Computed values

In the lab, CuFeO2 (R-3m) shows an ordered moment of 4.4 μB (for Fe, by neutron diffraction).
Q: What does revPBE give for delafossite CuFeO2 [R-3m]?
A: The spin moment of iron is 3.66 Bohr magnetons.

Q: What does r2SCAN+rVV10 give for Ba2Ga3Bi2 [C2/m]?
A: The resistivity × MFP, worst axis is 91.1 ×10⁻¹⁶ Ω m².

Task: estimate the DFT-r2SCAN result for MoV₃Nb [C2/m].
Answer: saturation magnetisation μ_0M_s 0.047 T and spin polarization at the Fermi level 10 %

Task: estimate the DFT-r2SCAN result for YPd3 [P63/mmc].
Answer: partial DOS of Y 4d states at E_F per eV and Y atom 0.35 and partial DOS of Pd 4d states at E_F per eV and Pd atom 0.093

Task: estimate the HSE06 + spin-orbit coupling result for the GaSb–In₀.₆₂₅Ga₀.₃₇₅As₀.₅Sb₀.₅ heterointerface, (001) orientation, at the in-plane lattice constant of GaSb.
Answer: conduction-band offset (In₀.₆₂₅Ga₀.₃₇₅As₀.₅Sb₀.₅ minus GaSb) -0.537 eV, valence-band offset (GaSb minus In₀.₆₂₅Ga₀.₃₇₅As₀.₅Sb₀.₅) 0.199 eV, theoretical band gap E_g of GaSb 0.589 eV and theoretical band gap E_g of In₀.₆₂₅Ga₀.₃₇₅As₀.₅Sb₀.₅ 0.251 eV

Task: estimate the r2SCAN+rVV10 result for HfSiTe₄ [Cmc2₁].
Answer: cell volume per atom 29.0 Å3/atom

Task: estimate the DFT-r2SCAN result for the (0001) surface of GaScBiO₄ [R3̄m].
Answer: surface energy γ 0.44 J/m²

Q: What does DFT-r2SCAN give for ZnNb₄C₂Sb [P6̄m2]?
A: The principal EFG component V_zz at the Zn site is -8.68 ×10²¹ V/m², the Zn quadrupolar asymmetry parameter η_Q is 0.00, the magnitude of the Zn quadrupole coupling constant is 25.6 MHz, the max. NQR freq. (Zn) is 7.68 MHz, the principal EFG component V_zz at the C site is 0.08 ×10²¹ V/m² and the C quadrupolar asymmetry parameter η_Q is 0.00.

Task: estimate the r2SCAN+rVV10 result for NiCs₂P₂S₆ [P2₁/c] (at a temperature of 300 K).
Answer: cubic anharmonic force as a percentage of the harmonic force at classical thermal displacements 18, 4ph percentage of the scattering rate of heat-carrying modes 15 and percentage of lattice thermal conductivity from wave-like tunnelling 12

Task: estimate the r2SCAN+rVV10 result for C20H16Br2 [P-1].
Answer: second-order elastic constant C44 6.1 GPa, second-order elastic constant C55 4.3 GPa, second-order elastic constant C66 7.3 GPa, second-order elastic constant C14 1.8 GPa, second-order elastic constant C15 -1.1 GPa and second-order elastic constant C16 -1.2 GPa

Task: estimate the DFT-r2SCAN result for the (001) surface of ZnCo₂Gd₂ [Immm].
Answer: workfunction 2.43 eV

Task: estimate the r2SCAN+rVV10 result for PdNa₂H₄ [I4/mmm].
Answer: shear modulus G 13 GPa and elastic modulus 34 GPa